Computed values

Formula; Space group; Case; Method; Remark; Result; experimental value
Ca2LaRuO6; Pc; at 600 K; r2SCAN; -; "median free path (heat carriers) 12 nm; median speed (heat carriers) 3.2 km/s; median lifetime (heat carriers) 3.5 ps"; -
Rb2MoOCl5; I4mm; +2% biaxial strain in the (110) plane; LDA; doubtful: the gap is so narrow that the bands may be inverted; electron effective mass 1.65 m_e; -
ICl; P2_1/c; -; LAK; -; volume 35.7 Å³/atom; volume 35.72 Å³/atom (diffraction)
ordered In0.2Al0.8N; I-4; -; PBEsol; -; elastic Debye temperature 720.9 K; -
orthorhombic BaTiO3(100)/cubic TiNiSn(110) junction, fit 2; -; -; r²SCAN+rVV10; -; "work of separation 1.76 J/m²; shortest distance across 1.94 Å; interface dipole -0.259 eV"; -
AgY2RbTe4; Cmcm; -; r²SCAN+rVV10; -; calculated band gap 1.07 eV; -
ZnAu2Br4; I-42m; -; r²SCAN with spin–orbit coupling; -; "valence spin splitting 0.00 meV; valence spin splitting coefficient α 0.14 eV Å; conduction spin splitting 0.00 meV"; -
La2Ru; C2/m; -; r²SCAN+rVV10; -; "electrons per atom (filled shells, La 5d) 2.2; band centre from the Fermi level (filled shells, La 5d) -1.70 eV; electrons per atom (filled shells, La 4f) 0.2; band centre from the Fermi level (filled shells, La 4f) -1.69 eV; electrons per atom (filled shells, Ru 4d) 7.3; band centre from the Fermi level (filled shells, Ru 4d) -2.11 eV"; -